{"formula": "Tl4PoBr2", "sg": "I-42d", "xc": "r2SCAN+rVV10", "average Bader volume of Tl [Å³]": 31.5, "average Bader volume of Po [Å³]": 44.1, "average Bader volume of Br [Å³]": 34.9}
{"formula": "RbCaSb", "sg": "P4/nmm", "xc": "r2SCAN+rVV10 and r2SCAN", "average longitudinal optical (LO) phonon energy [meV]": 14}
{"formula": "GeInBiSe", "sg": "P3m1", "xc": "HSE06+D3", "theoretical band-gap energy [eV]": 0.6}
{"formula": "orthorhombic Ca2Si", "sg": "Pnma", "xc": "r2SCAN+SOC", "remark": "The undoped crystal's own electrons and holes change the coefficient by 10 μV/K or more up to 10¹⁸ per cm³ at 600 K and up to 10¹⁹ at 900 K, and the second set's often at heavier doping and lower temperature too. Those values, of which some even have their sign reversed, hang on the gap, and on giving electrons and holes the same relaxation time. r2SCAN usually makes a gap too narrow. HSE06 gives these bands a gap of 0.71 eV", "intrinsic electrical conductivity in the a direction divided by the relaxation time at 300 K [×10¹⁸ per Ω m s]": 5.9e-05, "intrinsic electrical conductivity in the a direction divided by the relaxation time at 600 K [×10¹⁸ per Ω m s]": 0.027, "intrinsic electrical conductivity in the a direction divided by the relaxation time at 900 K [×10¹⁸ per Ω m s]": 0.28, "intrinsic b-axis conductivity per unit relaxation time (σb/τ) at T = 300 K [×10¹⁸ per Ω m s]": 7.6e-05, "intrinsic b-axis conductivity per unit relaxation time (σb/τ) at T = 600 K [×10¹⁸ per Ω m s]": 0.037, "intrinsic b-axis conductivity per unit relaxation time (σb/τ) at T = 900 K [×10¹⁸ per Ω m s]": 0.37}
{"formula": "Li4TiO4", "sg": "Cmcm", "case": "temp. 300 K", "xc": "r²SCAN", "phonon frequency at which cumulative κ_lat reaches 50% of the total [cm⁻¹]": 91, "phonon frequency at which cumulative κ_lat reaches 90% of the total [cm⁻¹]": 242}
{"formula": "Mn2ZnN", "sg": "Cmcm", "xc": "PBEsol+DMFT at 600 K with a fixed double counting", "magnetic-ion contribution to the states at the poorer edge of the DMFT gap (0 if there is no gap or a wide band sets it) [%]": 0.00}
{"formula": "ZrTaGaC", "sg": "P3m1", "xc": "r2SCAN+rVV10", "density of states within about 0.4 eV of the Fermi energy [states/eV per atom]": 0.307}
{"formula": "Mg3Pd3Ga", "sg": "R-3m", "xc": "r²SCAN", "average Bader volume of Mg [Å³]": 6.3, "average Bader volume of Pd [Å³]": 27.6, "average Bader volume of Ga [Å³]": 18.1}
{"formula": "RbHBrF", "sg": "Cm", "xc": "r2SCAN+rVV10", "electron DOS mass mde [mₑ]": 0.41, "effective conduction band density of states (300 K) [cm^-3]": 6.5e+18, "spacing of the two lowest CBs [eV]": 1.86, "hole effective mass mh* [mₑ]": 3.9, "m*_DOS,h [mₑ]": 4.7, "hole effective density of states (Nv) at 300 K [cm^-3]": 2.5e+20}
{"formula": "NaMnCrCl6", "sg": "P-31c", "xc": "r2SCAN+U shifted to the HSE06 gap", "no(589 nm)": 1.87, "refractive index nc at 589 nm": 1.84}
{"formula": "C9H16CuN2O7", "sg": "P-1", "xc": "r2SCAN+rVV10", "magnetization [T]": 0.038}
{"formula": "Y3ScAl8", "sg": "R3m", "xc": "r²SCAN", "incompressibility [GPa]": 87}
{"formula": "Y2Mn4Zn3C3", "sg": "C2/c", "xc": "r²SCAN", "carbon 2p occupation number per atom": 3.4, "occupied C 2p band centre relative to EF [eV]": -3.72}
{"formula": "Rb2TiF5", "sg": "P4/mmm", "case": "F-site Br (2-fold site), 1/20 substitution", "xc": "LDA", "remark": "doubtful: it includes the strain energy of another functional's geometry", "substitutional energy [eV]": 4.0}
{"formula": "Nb2MoRh", "sg": "Fm-3m", "xc": "PET-OMAD-S (machine-learned potential)", "lowest zone-center optical phonon frequency (negative if imaginary) [cm⁻¹]": 151.7}
{"formula": "ScNiCu", "sg": "Cmcm", "xc": "r²SCAN", "remark": "metallic, and in good metals electrons carry most of the heat", "carrier thermal conductivity at 300 K according to the Wiedemann–Franz law [W m⁻¹ K⁻¹]": 36, "B/G ratio": 2.81, "longitudinal sound velocity [km s⁻¹]": 5.40, "transverse speed of sound [km s⁻¹]": 2.65, "mean sound speed [km s⁻¹]": 2.98, "Debye temperature θD [K]": 364, "theoretical minimum κL [W m⁻¹ K⁻¹]": 1.0}
{"formula": "Ni2FeTaO6", "sg": "R3", "xc": "r2SCAN+U", "one-dimensional r.m.s. amplitude of vibration of nickel atoms at 0 K [Å]": 0.039, "one-dimensional r.m.s. amplitude of vibration of iron atoms at 0 K [Å]": 0.038, "one-dimensional r.m.s. amplitude of vibration of tantalum atoms at 0 K [Å]": 0.027, "one-dimensional r.m.s. amplitude of vibration of oxygen atoms at 0 K [Å]": 0.053}
{"formula": "Cd(NO3)(OH)", "sg": "P21/c", "xc": "r²SCAN", "b-axis hole effective mass [mₑ]": 7.8, "hole effective mass mh* at 15° from the (100) normal [mₑ]": 19, "effective mass of holes at 15° to the c-axis [mₑ]": 30}
{"formula": "LaYAu3", "sg": "Cmcm", "xc": "r²SCAN", "theoretical band gap in the presence of spin-orbit coupling [eV]": 0.00}
{"formula": "CrB-type YSi", "xc": "PBE0", "a-axis length [Å]": 4.272, "b [Å]": 10.536, "cell parameter along the c axis [Å]": 3.815, "experiment": "a = 4.251, b = 10.526, c = 3.826 Å (on the paper's own axes)"}
{"formula": "Bi3Sb3Se4S2Te3", "sg": "P1", "xc": "B3LYP", "theoretical band-gap energy [eV]": 1.6}
{"formula": "CuScOTe", "sg": "P4/nmm", "case": "at 300 K", "xc": "r²SCAN", "phonon frequency at which cumulative κ_lat reaches 50% of the total [cm⁻¹]": 199, "phonon frequency at which cumulative κ_lat reaches 90% of the total [cm⁻¹]": 446}
{"formula": "CoNi2Pd", "sg": "P4/mmm", "xc": "r²SCAN", "EFG tensor eigenvalue Vzz for Co [×10²¹ V/m²]": 3.15, "EFG asymmetry (Co)": 0.00, "magnitude of the Co quadrupole coupling constant [MHz]": 32.0, "frequency of the uppermost Co NQR line [MHz]": 6.85, "EFG tensor eigenvalue Vzz for Ni [×10²¹ V/m²]": -0.75, "EFG asymmetry (Ni)": 0.00}
{"formula": "amorphous Si67P28K5 oxide", "xc": "r2SCAN+rVV10", "remark": "a learned potential made the glass", "density ρ [g/cm³]": 2.333, "E [GPa]": 55.334, "average cation coordination number": 4.149, "average distance between bonded atoms [Å]": 1.700, "energy of formation ΔEf [eV per atom]": -2.732}